DFT results

We ran DFT-r2SCAN on SrCa(O2)2 in C2/m and found that its volume is 13.0 Å^3/atom.

When BaSr3O4 in Pm-3m (+1% biaxial strain in the (001) plane) is calculated with HISS, the volume is 18.3 Å^3/atom.

We ran r2SCAN+rVV10 on cesium sodium copper chloride (Cs3NaCu2Cl6) in P-3m1 and found that its volume is 35.4 Å^3/atom.

We ran DFT-r2SCAN on SrPt4As6 in C2/c and found that its volume is 19.8 Å^3/atom.

When sodium iron chloride (NaFe3Cl12) in R3c is calculated with r2SCAN+U+rVV10, the volume is 28.8 Å^3/atom.

We ran r2SCAN+rVV10 on Rb2CuNbTe4 in C2 and found that its volume is 36.0 Å^3/atom.

When Ni4AgIn in Cmmm is calculated with OFR2, the volume is 12.8 Å^3/atom.

We ran DFT-r2SCAN on manganese aluminum silicide (MnAl2Si) in P42/mnm and found that its volume is 15.1 Å^3/atom.

We ran DFT-PBEsol on tetragonal LaVO4 in I41/amd (+2.25% biaxial strain in the (001) plane) and found that its volume is 15.4 Å^3/atom. Experimentally, unstrained LaVO4 (P21/c) has a volume of 13.90 Å³/atom (293 K, diffraction).

When intermetallic Sc3Cu4 in I4/mmm (under biaxial strain of -0.8% in the (001) plane) is calculated with DFT-PBEsol, the volume is 15.8 Å^3/atom.

When intermetallic BaSr3Au4Sn2 in C2 is calculated with DFT-r2SCAN, the volume is 28.2 Å^3/atom.

When intermetallic Ba6PtAu2In in R3 is calculated with DFT-r2SCAN, the volume is 45.1 Å^3/atom.

We ran r2SCAN+rVV10 on LiGeSiN3 in Cc and found that its volume is 10.1 Å^3/atom.

We ran DFT-PBEsol on Sn3SeTe2 in I4/mmm (at 3 GPa) and found that its volume is 28.0 Å^3/atom.

When MgTa2Mn in P4/nmm is calculated with DFT-r2SCAN, the volume is 17.4 Å^3/atom.

When CdSO3 in P21/c is calculated with DFT-r2SCAN, the volume is 13.9 Å^3/atom.

When intermetallic YNb2Co9 in R-3m is calculated with DFT-r2SCAN, the volume is 13.2 Å^3/atom.

We ran PET-OMat-S (machine-learned potential) on D03-ordered AlFe3 (under biaxial strain of +3.6% in the (111) plane) and found that its volume is 12.5 Å^3/atom.

When AgCd2GaSe4 in Pm is calculated with MS-PBEl, the volume is 27.7 Å^3/atom.

When cesium lithium hafnium sulfide (Cs2Li2HfS4) in C2/m is calculated with DFT-r2SCAN, the volume is 24.2 Å^3/atom.

We ran DFT-PBEsol on V2SiGe in P21 and found that its volume is 13.4 Å^3/atom.

When Sn2SSeTe2 in P3m1 is calculated with r2SCAN+rVV10, the volume is 28.4 Å^3/atom.

We ran HISS on Rb4IBr3F4 in Amm2 and found that its volume is 28.0 Å^3/atom.

When barium hafnium phosphide (BaHfP2) in R-3m is calculated with DFT-HSE06, the volume is 24.5 Å^3/atom.

We ran DFT (LDA) on WTa4C2N3 in P3m1 and found that its volume is 10.6 Å^3/atom.

We ran DFT-r2SCAN on intermetallic ScNi2Al5 in I4/mmm and found that its volume is 14.5 Å^3/atom.

When SnHfS2Se2 in Cm is calculated with HSE06+D3(BJ), the volume is 23.2 Å^3/atom.

We ran DFT-PBEsol on AlGa5N3As3 in P3m1 and found that its volume is 16.4 Å^3/atom.

We ran r2SCAN+rVV10 on V3Te2Se in R-3m and found that its volume is 21.1 Å^3/atom.

When C13H12N2O2 in Cc is calculated with r2SCAN+rVV10, the volume is 9.4 Å^3/atom.

We ran DFT-PBEsol on rubidium cadmium gallium bromide (RbCdGaBr6) in P312 and found that its volume is 34.5 Å^3/atom.

We ran r2SCAN+U on kagome-staircase V2Ni3O8 and found that its volume is 10.7 Å^3/atom. In the lab, it shows a volume of 10.65 Å³/atom (diffraction).